{"formula": "K2ZnP4H8O16 (P-1, 31 atoms per cell, 292 K, diffraction)", "source": "measured", "conventional cell volume": "355.9 Å³, or 11.48 Å³ per atom"}
{"formula": "FeCr2O4 (spinel, Fd-3m, 56 atoms per cell, X-ray powder diffraction)", "source": "measured", "conventional cell volume": "585.1 Å³, or 10.45 Å³ per atom"}